Calculated properties

## GeSi<sub>2</sub>O<sub>6</sub> [C2, monoclinic]
a fit to the RPA's screening (on r²SCAN's bands) results
inverse range of the screening: 1.39 Å⁻¹

## NiGeO<sub>3</sub> [R-3, rhombohedral]
r²SCAN+U+rVV10 results
largest atomic moment: 1.69 μB
magnetisation: 0.00 T
lead of parallel spins over the best other order: -3 meV per magnetic atom

## SiO<sub>2</sub> [I4<sub>1</sub>/amd, tetragonal]
RPA@r²SCAN results
energy relative to the Pa-3 structure: -307.0 meV/atom

## K<sub>2</sub>Ti(OH)<sub>6</sub> [R-3, rhombohedral]
r²SCAN+SOC results
valence spin splitting: 0.00 meV
valence spin splitting coefficient α: 0.00 eV Å
conduction spin splitting: 0.00 meV
conduction spin splitting coefficient α: 0.00 eV Å

## CuIn<sub>2</sub>PSe<sub>2</sub> [I-4m2, tetragonal], CB electrons
r²SCAN+SOC results
remark: The undoped crystal's own electrons and holes change the coefficient by 10 μV/K or more up to 10¹⁸ per cm³ at 600 K and up to 10¹⁹ at 900 K, and the second set's often at heavier doping and lower temperature too. Those values hang on the gap, and on giving electrons and holes the same relaxation time. r2SCAN usually makes a gap too narrow
Seebeck coefficient at 900 K (doping 1e+18 per cm³): -88 μV/K
Seebeck coefficient at 900 K (doping 1e+19 per cm³): -105 μV/K

## NaCuInAlTe<sub>4</sub> [I-4, tetragonal]
a fit to the RPA's screening (on r²SCAN's bands) results
inverse range of the screening: 1.11 Å⁻¹

## MgW2O6 [Pmn21]
r²SCAN+U results
mean on site force constant (Mg): 122 N/m
mean on site force constant (W): 535 N/m
mean on site force constant (O): 223 N/m

## Nb<sub>2</sub>Fe [Cmmm, orthorhombic], double counting: fixed, bands: r2scan, kelvin: 600
r²SCAN+DMFT at 600 K with a fixed double counting, paramagnetic results
paramagnet's gap by DMFT: 0.0 eV
paramagnet's largest lasting local moment along one axis by DMFT: 0.95 μB
largest instantaneous local moment along one axis by DMFT: 2.00 μB

## Tl<sub>2</sub>MnBr<sub>5</sub> [P4/mmm, tetragonal]
r²SCAN+U+rVV10 results
site moments (Mn): 4.08 μB

## CrS [P6<sub>3</sub>/mmc, hexagonal], biaxial ε<sub>∥</sub> = -1.2%, (0001) plane
PBEsol results
energy relative to the unstrained cell: 2.209 meV/atom
mean in-plane stress, positive in tension: -1.986 GPa

## KFeO2 [I-42d]
r2SCAN results
formation energy: -1.80 eV per atom
experiment: KFeO2 (Pbca): formation enthalpy -691 kJ/mol (298 K, thermochemical tables)

## KAmW<sub>2</sub>O<sub>8</sub> [C2/m, monoclinic]
r2SCAN results
sizes of spin moments (with spin-orbit coupling, Am): 5.30 μB

## TiCu<sub>6</sub>Zn [C2/m, monoclinic]
r2SCAN results
electrons per atom (filled shells, Ti 3d): 3.1
band centre from the Fermi level (filled shells, Ti 3d): -2.25 eV
electrons per atom (filled shells, Cu 3d): 9.7
band centre from the Fermi level (filled shells, Cu 3d): -3.36 eV
electrons per atom (filled shells, Zn 3d): 10
band centre from the Fermi level (filled shells, Zn 3d): -7.62 eV

## cesium ruthenium oxide CsRuO2 [No. 122]
HSE06 results
largest atomic moment: 1.49 μB
magnetisation: 0.00 T
lead of parallel spins over the best other order: -276 meV per magnetic atom

## Sr3BiGaO6 [P21/c]
r2SCAN results
nearest neighbours (Ga–O): 1.90 Å
nearest neighbours (Bi–O): 2.08 Å
nearest neighbours (Sr–O): 2.37 Å

## Fe<sub>9</sub>O<sub>10</sub> [P-1, triclinic]
r²SCAN+U results
largest atomic moment: 3.90 μB
magnetisation: 0.00 T
lead of parallel spins over the best other order: -67 meV per magnetic atom
experiment: Fe0.9O (alloy, Fm-3m): saturation magnetisation 0.276 T (low temperature, anomalous ferromagnetic-like off-stoichiometric sputtered film, antiferromagnetic in bulk, SQUID magnetometry)

## MgZr3N [Pmmm], -2.4% biaxial strain in the (100) plane
PET-OMAD-S (machine-learned potential) results
lowest optical phonon at the zone centre (negative if imaginary): 140.3 cm⁻¹

## LiGa3 [Pm-3m]
LDA results
volume: 15.2 Å³ per atom

## CsRbNa2S2 [P4mm]
r2SCAN results
formation energy: -1.29 eV per atom

## Ir(001) on Hf-terminated SrHfO<sub>3</sub>(010)
r²SCAN+rVV10 with HSE06 band edges results
electron barrier: 3.08 eV

## Al<sub>2</sub>O<sub>3</sub>(01-12) [R-3c] grown on RhF<sub>3</sub>(01-12) [R-3c]
r²SCAN+rVV10 with HSE06 band edges results
valence offset (film less substrate): -0.72 eV
conduction offset (film less substrate): 4.28 eV

## rhombohedral Ir<sub>3</sub>Te<sub>8</sub>, Se substitutional on Te (4-fold site), 1 out of 32
optB88-vdW results
density of states within about 0.4 eV of the Fermi level: 0.318 states/eV per atom

## tetragonal CaTiO3 [I4/mcm]
r2SCAN results
volume: 11.2 Å³ per atom
experiment: volume 11.76 Å³/atom (298 K, diffraction)

## a-O-Si-Ca-Mg (20 at.% Si, 10 at.% Ca and 10 at.% Mg, balance O), Cu substitutional on Mg, site-averaged, E<sub>F</sub> at VBM, μ from fcc Cu and hcp Mg
r2SCAN results
remark: the same calculation in HSE06 failed its lab check; a learned potential made the glass
formation energy (charge +1): 4.86 eV
formation energy (charge 0): 4.73 eV
formation energy (charge -1): 6.94 eV